intermetallic Ir2RhAg in P3m1 | DFT (PBEsol) | min. optical phonon freq. at Γ (imag. as negative): 68.00 cm^-1 | phonon-induced electrical resistivity parallel to the basal plane at 300 K: 7.510 uOhm cm | phonon-limited electrical resistivity ρ_c at 300 K: 11.31 uOhm cm | λ_e-ph: 0.333 | mean free path l_e of conduction electrons at 300 K: 7.838 nm
AlBNAs in R3m, +1.6% biaxial strain in the (10-10) plane | DFT (PBEsol) | energy difference ΔE with respect to the unstrained lattice: 6.863 meV per atom | mean in-plane stress (negative in compression): 5.478 GPa
potassium carbodiimide (K2CN2) in C2/m | r2SCAN+rVV10 | D_calc: 2.24 g/cm^3 | E_compound − E_competing phases: -167 meV per atom | cohesive energy per atom: 4.46 eV atom⁻¹
CdS in Pm-3n | DFT (r2SCAN) | net spin moment: 0.0 Bohr magnetons per atom
Na2CrO3 in Fddd | DFT (r2SCAN) | D_calc: 3.93 g/cm^3 | E_compound − E_competing phases: 70 meV per atom | cohesive energy per atom: 4.38 eV atom⁻¹
SnGeSSe in R3m | DFT (PBEsol) (remark: without LO-TO splitting) | highest optical phonon frequency at Γ: 205 cm^-1
α-zirconium | DFT (PBEsol) | bulk modulus B_0: 99 GPa; vs experimental value: bulk modulus 92 GPa (hcp (alpha), 300 K, XRD P-V-T data)
vanadium antimonate (VSbO4) in Pna2_1 | r2SCAN+rVV10 | V/N: 12 Å³/atom
Cs2SrCl4 in I4/mmm | r2SCAN, of the electrons alone | birefringence: 0.002 | index of refraction: 1.684
intermetallic W4Mo in I4/m | DFT (r2SCAN) | net spin moment: 0.0 Bohr magnetons per atom
KDP (KH2PO4) in Fdd2 | DFT (r2SCAN) | high-frequency relative permittivity: 2.24 | lowest optical phonon frequency ω_opt(Γ): 95 cm^-1 | maximum zone-center phonon frequency with LO-TO splitting: 2645 cm^-1; vs experimental value: KH2PO4 (I-42d): electronic permittivity 2.28 (single crystal, at 500 nm, in the basal plane, square of index near 500 nm, not long-wavelength limit)
epsilon-hafnium dihydride, +0.8% equibiaxial strain in (001) | DFT (r2SCAN) | resistivity ρ at 300 K: 12 uOhm cm
PdICl in P-1 | r2SCAN+rVV10 | heat of formation: -0.4 eV atom⁻¹
yttrium scandium aluminum nitride (YScAlN3) in P3m1 | SevenNet-l3i5 (machine-learned potential) | V/N: 12 Å³/atom
intermetallic BaMgBi2 in I4/mmm | DFT (r2SCAN) | V/N: 35 Å³/atom
face-centered cubic titanium | AM05 | electronic density of states near the Fermi level (within about 0.2 eV): 1.656 states/eV per atom | average Fermi velocity: 3.534 10⁵ m/s | orientationally averaged unscreened plasma frequency: 6.007 eV | orientationally averaged ρλ figure of merit: 5.273 10⁻¹⁶ Ω m² | E − E_hcp: 54.53 meV per atom; vs experimental value: Ti (P63/mmc): plasma energy 2.52 eV (Drude fit by eye to infrared optical constants)
Rb8O3 in Pm-3m | r2SCAN+rVV10 | heat of formation: -0.8 eV atom⁻¹
brucite MgH2O2 in P-3m1, +2% biaxial strain in the (0001) plane | PBE+D3(BJ) | cell length a: 3.216 Å | c: 4.551 Å | D_calc: 2.376 g/cm^3 | mean distance to the closest neighbouring atom: 1.197 Å | minimum first-shell distance around H: 0.966 Å | longest H bond length in the first coordination shell: 0.966 Å; vs experimental value: unstrained MgH2O2 (brucite, P-3m1): a = 3.13, c = 4.74 Å, density 2.36 g/cm³
tin(II) chloride fluoride (SnClF) in Pnma | optB86b-vdW | D_calc: 4.34 g/cm^3 | E_compound − E_competing phases: -8 meV per atom
HfZrSe4S2 in Pm | r2SCAN+rVV10 | heat of formation: -1.3 eV atom⁻¹
intermetallic YbCdSn in P-62m | PBEsol, at 300 K with vibrations | mean atomic volume at T = 300 K from the PBEsol functional with lattice vibrations: 25.18 Å³/atom
calcium bismuth bromide (Ca3Bi2Br6) in R-3m | vdW-DF-cx | V/N: 34 Å³/atom
gallium orthoarsenate (GaAsO4) in I-4 | hybrid DFT (HSE06) | heat of formation: -1.6 eV atom⁻¹; vs experimental value: GaAsO4 (P3121): formation enthalpy -240.6 kcal/mol (298 K)
CaSb2 in P4/nmm | DFT (r2SCAN) | D_calc: 5.06 g/cm^3 | E_compound − E_competing phases: 109 meV per atom | cohesive energy per atom: 3.01 eV atom⁻¹ | electronic density of states at the Fermi level N(E_F): 0.26 per eV per atom
silver zirconium fluoride (Ag7ZrF15) in R3m | DFT (r2SCAN) | D_calc: 5.62 g/cm^3 | E_compound − E_competing phases: 14 meV per atom | cohesive energy per atom: 3.57 eV atom⁻¹ | electronic density of states at the Fermi level N(E_F): 0.30 per eV per atom
titanium oxydifluoride (TiOF2) in P-6m2 | r2SCAN+U | net spin moment: 0.0 Bohr magnetons per atom
potassium gold phosphide (K2AuP) in Cmcm | DFT (r2SCAN) | clamped-ion permittivity ε_∞ computed with the r2SCAN functional: 6.30
alpha-SnO in P4/nmm, sheet, 1 layer | PBE+D3(BJ) | energy of cleavage: 0.6 J/m²
potassium silver nitride (K3Ag3N2) in R-3m | DFT (r2SCAN) | D_calc: 4.53 g/cm^3 | E_compound − E_competing phases: 273 meV per atom | cohesive energy per atom: 2.38 eV atom⁻¹
scandium yttrium aluminum nitride (ScYAl2N4) in P4mm | DFT (LDA) (remark: doubtful: the gap is so narrow that the bands may be crossed or inverted) | computed E_gap: 0.1 eV
HfSSe in P3m1 | PBE+D3(BJ) | single-crystal elastic constant C44: 12.93 GPa
tantalum niobium carbide (Ta5NbC6) in C2/m, (010) surface plane, t_film = 9.5 Å | DFT (PBE) | mean distance to the closest neighbouring atom: 2.172 Å | geometric slab thickness excluding atomic radii: 7.948 Å | minimum nearest-neighbour distance: 2.102 Å